Computed values

At the r2SCAN+D4 level, orthorhombic BrO2Ta (Cmcm) shows a theoretical bandgap of 2.03 eV.

According to DFT (PBEsol), tetragonal intermetallic SrMg3Hg (P4/nmm) has an average volume per atom of 26.1 Å³/atom.

As measured, BiI (C2/m) has a band gap of 0.09 eV (ARPES). At the HSE06 hybrid DFT level, β-BiI (C2/m) shows a theoretical bandgap of 1.26 eV.

At the r2SCAN with the coupling to phonons level, rhombohedral terbium scandium sulfide TbSc4S5 (R-3m) shows an electronic specific heat coefficient γ calculated with r2SCAN of 21.54 mJ/(mol K²).

At the VASP (PBEsol with hybrid band edges) level, a crystal of GaAs grown at anion share 0.5 and a temperature of 800 °C, with beryllium doping of 10^17.85 per cm³ (remark: in holes, at the solubility limit) shows a log10 of the doping limit per cubic centimeter of 19.95.

At the r2SCAN+D4 level, triclinic O5PtS (P-1) shows a formation energy per atom of -0.89 eV per atom.

According to r2SCAN, of the electrons alone, at long wavelengths, tetragonal CCsNSe (P4/nmm) has a n_max − n_min of 0.329 and an optical refractive index of 1.698.

At the PBEsol+DMFT at 600 K with a fixed double counting level, orthorhombic intermetallic MnCuAl5 (Cmc2_1) (double counting: fixed, kelvin: 600) shows a magnetic-ion contribution to the states at the poorer edge of the DMFT gap (0 if there is no gap or a wide band sets it) of 0.0 % and a DMFT average long-lived local moment per Mn atom of 0.8 μ_B.